Formula, Symmetry, Case, Theory, Remark, Highest optical phonon frequency at Γ [1/cm], expt.
GaOCl, Pmmn, -, r²SCAN+rVV10, without LO-TO splitting, 748, -
Al10Mn3, "P63/mmc, #194", -, r2SCAN, without LO-TO splitting, 430, -
YFeC2, Amm2, -, SevenNet-0 (machine-learned potential), without LO-TO splitting, 1182, -
1T-tantalum carbosulfide, -, -, r²SCAN+rVV10, without LO-TO splitting, 600, -
ScAgSe2, P2/m, -, PBEsol, without LO-TO splitting, 266, -
In3GaS3Se3, R3, -3% biaxial strain in the (0001) plane, PBEsol, without LO-TO splitting, 302, -
SnMg4Sb, "P4/mmm, #123", -, PBEsol, without LO-TO splitting, 233, -
In4GaAsBi4, R3m, -, r2SCAN, without LO-TO splitting, 196, -
Nb2AlMo, Fm-3m, -, PBEsol, without LO-TO splitting, 322, -
magnesium silicide (Mg2Si), "P4/nmm, #129", -, PBEsol, without LO-TO splitting, 327, "Mg2Si (Fm-3m): highest zone-centre phonon = 266.9 cm⁻¹ (300 K, infrared-active TO mode)"
ZrWO4, I41/amd, -, r²SCAN+U, without LO-TO splitting, 688, -
NbMo3S4Se2Te2, P3m1, -, rVV10, without LO-TO splitting, 412, -
RhZrHf2, "P4/mmm, #123", "uniaxially strained by +1.6% along [110], zero transverse strain", r2SCAN, without LO-TO splitting, 180, -
V2Nb3HfN6, "P3m1, #156", -, PBEsol, without LO-TO splitting, 678, -
AlIn3PAs3, "Pmm2, #25", external pressure of 1 GPa, PBEsol, without LO-TO splitting, 387, -
NiSnB2O6, "R-3, #148", -, r²SCAN+U, without LO-TO splitting, 1248, -